According to r2SCAN, the Sr-Pd-Al compound SrPd6Al4 in P-6m2 has a mean Bader basin volume (Sr) of 17.4 Å³, a mean Bader basin volume (Pd) of 22.2 Å³ and a mean Bader basin volume (Al) of 8.0 Å³.
At the r2SCAN+U level, Mg3Fe4V6O24 (magnesium iron vanadium oxide) in P-1 shows a shear modulus of 46 GPa and a Young's modulus of 120 GPa.
At the r2SCAN level, the Mn-Zn compound MnZn2 in I4/mmm shows a colour CIELAB (L*) of 81, a colour CIELAB (a*) of -2, a colour CIELAB (b*) of 8 and a colour CIELAB (C*) of 8.
At the OFR2 level, a neutral Ta vacancy in ordered Ta0.5Nb0.5W0.5Mo0.5 in F-43m (32-atom cell) shows a density of states within about 0.4 eV of the Fermi level of 0.778 states/eV per atom.
At the r2SCAN level, ZnAlCr4S8 (zinc aluminum chromium sulfide) in F-43m shows a states at the Fermi level per eV per atom of its element (Zn 3d) of 0.005, a states at the Fermi level per eV per atom of its element (Al 3p) of 0.18, a states at the Fermi level per eV per atom of its element (Cr 3d) of 0.64 and a states at the Fermi level per eV per atom of its element (S 3p) of 0.12.
According to r2SCAN, SnTa(PO4)3 in R3c has a hole mass (in the ab plane) of 4.4 m_e and a hole mass (along c) of 7.2 m_e.
At the r2SCAN+rVV10 level, Rb2TaSCl5 in I4mm shows an energy above hull of 0.0 meV/atom, a cohesive energy of 4.11 eV/atom, a density of 3.79 g/cm³ and a formation energy with spin-orbit coupling of -1.924 eV/atom.
According to r2SCAN, amorphous Fe61B32Cu7 (remark: a learned potential made the glass) has a density of 7.197 g/cm³, a mean coordination of 11.815, a mean bond length of 2.396 Å and a formation energy of 0.009 eV/atom.
At the PBEsol level, BaHgO2 (barium mercury oxide) in R-3m shows a volume of 23.3 Å³ per atom. In the lab, BaHgO2 (P6322) shows a volume of 20.59 Å³/atom (diffraction).
According to r2SCAN+rVV10, ordered ZnSe0.75Te0.25 in Pmm2 (+1.8% shear strain between [100] and [001]) has a lowest optical phonon at the zone centre (negative if imaginary) of 52.77 cm⁻¹.
According to r2SCAN+D3(BJ)-ATM+SOC, Ag3TaSSe3 in R3m has a formation energy of -0.48 eV per atom.
According to PBEsol, BeAg2SnTe3Se in P1 (remark: doubtful: the gap is so narrow that the bands may be inverted) has a mean electron effective mass of 0.19 electron masses.
According to r2SCAN, a substitutionally disordered alloy of Ti0.75Hf0.25O2 in Pbca has a mixing energy of 15.7 meV/atom, an interaction parameter of 0.252 eV per shared site, a density of 5.51 g/cm³ and a volume above Vegard's law of 0.3 %.
According to DD-r2SCANH, Cs4KCuO2S in P4/mmm has a computed smallest direct gap of 3.341 eV.
According to rSCAN, δ-Pd2Al3 has a density of states within about 0.2 eV of the Fermi level of 0.215 states/eV per atom.
At the HSE06 level, a neutral La vacancy (next to 3 Bi and 3 Te) in La8Bi3Te4Se in R-3m (32-atom cell, from the pure elements) (remark: doubtful: it includes the strain energy of another functional's geometry) shows a formation energy of 2.41 eV.
At the HSE06 level, F on O's site next to Sr on Hf's site in monoclinic HfO2 in P21/c shows a metastable transition level above valence band (0/-1) of 0.92 eV and a metastable transition level below conduction band (0/-1) of 4.77 eV.
According to r2SCAN, CaB2C6 in Fmm2 has a bulk modulus of 139 GPa.
At the MVS level, BiTeSe in C2/m shows a computed band gap of 0.00 eV.
At the r2SCAN level, Ni3As (nickel arsenide) in I-4 shows a width of hyperbolic range of 0.00 eV and a mean interband ε2 from 800 to 2500 nm of 42.
According to r2SCAN+rVV10 and r2SCAN, HfTe5 (hafnium telluride) in Cm has a strongest infrared line of 29 cm-1, a strongest infrared line's intensity of 428 km/mol, a total infrared intensity of 1909 km/mol and a highest polar longitudinal frequency of 187 cm-1.
According to r2SCAN+rVV10 with HSE06 band edges, F on S's site in HgCd2SeS2 in Cmc21 (in the growth that favours it most) has a formation energy with Fermi level in mid gap of 0.58 eV.
At the r2SCAN+rVV10 level, C13H18N2O in P21 shows a mean Bader charge (C) of 0.18 e, a mean Bader charge (H) of 0.07 e, a mean Bader charge (O) of -1.26 e and a mean Bader charge (N) of -1.19 e.
According to r2SCAN, the V-W-Mo compound V3W4Mo in P4/mmm has a unscreened plasma energy of free electrons of 7.00 eV, a least unscreened plasma energy over polarisations of 6.63 eV, a lowest plasmon of 16.18 eV, a plasmonic quality −ε1/ε2 at 633 nm of 0.05, a sunlight absorbed by an opaque piece of 36 % and a daylight through a 10 nm film of 18 %.
According to r2SCAN+rVV10 with HSE06 band edges, a Ce atom occupying a Ga lattice site in ordered GaSb0.75As0.25 in I-42m (in the growth that favours it most) has a formation energy with Fermi level at valence band top (charge +1) of 2.58 eV, a formation energy with Fermi level at valence band top (charge 0) of 2.70 eV, a formation energy with Fermi level at valence band top (charge -1) of 3.91 eV and a formation energy with Fermi level at valence band top (charge -2) of 5.02 eV.
At the HSE06 level, CsRb2PuCl5 (cesium rubidium plutonium chloride) in Immm shows a computed least direct gap of 0.73 eV.
According to MACE-MPA-0 (machine-learned potential), the Co-Pt compound Co5Pt2 in C2/m has a volume of 12.5 Å³ per atom.
According to AMSET without the carriers' screening of phonons (r2SCAN's bands fitted to HSE06's, with spin-orbit coupling), Mg11SnAs8 in P-3m1 (temperature: 900, bands: hse06, carriers: electrons, doping: 19) has a Seebeck coefficient with 10¹⁹ electrons per cm³ at 900 K by AMSET of -383 μV/K, a peak power factor with electrons at 900 K by AMSET of 17.6 μW/(cm K²), a peak power factor with electrons at 900 K by AMSET along the best axis of 22.4 μW/(cm K²), a ratio of the best axis's peak power factor with electrons at 900 K by AMSET to the worst axis's at that doping of 3.1 and a peak figure of merit with electrons at 900 K for an assumed lattice of 0.93.
According to HSE06, ScPd6Sb (scandium palladium antimonide) in P4/mmm has a computed band gap with spin-orbit coupling of 0.00 eV.
At the r2SCAN level, Co4InAs3 (cobalt indium arsenide) in Imm2 shows a plasma frequency of 2.38 eV, a rms Fermi velocity of 2.97 ×10⁵ m/s, a resistivity times mean free path of 27.4 ×10⁻¹⁶ Ω m², a lowest plasma frequency of 1.67 eV, a highest plasma frequency of 3.22 eV and a resistivity times mean free path along best axis of 13.9 ×10⁻¹⁶ Ω m².
According to r2SCAN+rVV10, Bi2Sn3S6 (bismuth tin sulfide) in C2/m has a shear modulus of 21.4 GPa, a Young's modulus of 54.1 GPa, a Poisson ratio of 0.26, a density of 5.73 g/cm³, a hydrostatic bulk modulus of 36.6 GPa and a universal anisotropy index of 0.85.
According to r2SCAN, Ba3CeTh2N6 (barium cerium thorium nitride) in C2/m has an energy above hull of 33 meV/atom, a cohesive energy of 5.57 eV/atom, a density of 7.80 g/cm³ and a formation energy with spin-orbit coupling of -1.346 eV/atom.